| compound | symmetry | system | experiment | method | calculated band gap [eV] |
|---|---|---|---|---|---|
| Ce2PuRb3Te6 | No. 12 | - | - | HSE06 | 2.00 |
| CaAu2F8 | I422 | - | - | HSE06 | 4.19 |
| Al2AsP | P-4m2 | - | - | G0W0 with spin-orbit coupling | 2.22 |
| RbSrSi2NH6F22 | P1 | - | - | HSE06 | 7.05 |
| BF5Mg | No. 15 | - | - | DD-RSH-CAM | 15.13 |
| EuCuBi | P63/mmc | - | band gap 0 eV (hexagonal ZrBeSi-type, metallic, no gap) | r²SCAN+rVV10 | 0.00 |
| C6H6In2F2O4 | P-1 | - | - | AK13 | 3.90 |
| K2O18Te4U3 | No. 2 | - | - | r²SCAN | 2.22 |
| Cs2MgSe8Sn3 | No. 19 | on the r2SCAN+rVV10 structure | band gap 1.92 eV (orthorhombic) | mBJ | 2.03 |
| SrSnSeO6 | P312 | on the lattice of CaSnSeO6 | - | HSE06 | 4.49 |
| CdKLiO2 | No. 12 | - | - | r²SCAN | 1.69 |
| Ni5Si3Yb | No. 62 | - | - | HSE06 | 0.00 |